Simulation summary

According to PBEsol, triclinic CaAuF$_5$ (P-1, #2) ((001) biaxial strain, ε = +1%) has an atomic volume of 18 A^3/atom.
At the PBEsol level, tetragonal VCo$_4$Ga$_3$ (P4/mmm, #123) shows an atomic volume of 12 A^3/atom.
Measurements on KNaLaNbO5 (P4/nmm) find a volume of 15.55 Å³/atom (diffraction). According to HSE06, KNaLaNbO5 (P4/nmm) has an atomic volume of 15 A^3/atom.
At the r²SCAN level, cubic CaYIr (F-43m, #216) shows an atomic volume of 26 A^3/atom.
According to MACE-MPA-0 (machine-learned potential), KPdH (Cmcm) has an atomic volume of 23 A^3/atom.
In the lab, GdCrO3 (Pnma) shows a volume of 11.13 Å³/atom (diffraction). At the r²SCAN+U level, GdCrO3 (Pnma) shows an atomic volume of 11 A^3/atom.
According to r²SCAN+rVV10, hexagonal Fr$_3$AuPo (P6$_3$/m, #176) has an atomic volume of 50 A^3/atom.
According to LDA, hexagonal ordered Mo$_{0.5}$W$_{0.5}$SeTe (P-6m2, #187) has an atomic volume of 22 A^3/atom.
In experiments on C3H6O2 (Pnma), the volume is 8.74 Å³/atom (110 K, diffraction). At the r²SCAN+rVV10 level, orthorhombic C$_3$H$_6$O$_2$ (Pnma, #62) shows an atomic volume of 8 A^3/atom.
Measurements on Sb2O3 (Fd-3m) find a volume of 17.17 Å³/atom (diffraction). According to r²SCAN, cubic Sb$_2$O$_3$ (Fd-3m, #227) has an atomic volume of 18 A^3/atom.
According to r²SCAN, tetragonal Ca$_3$AsClBr$_2$ (P4/mmm, #123) has an atomic volume of 29 A^3/atom.
According to r²SCAN, HfTiNbSnB5 (P-6m2) has an atomic volume of 11 A^3/atom.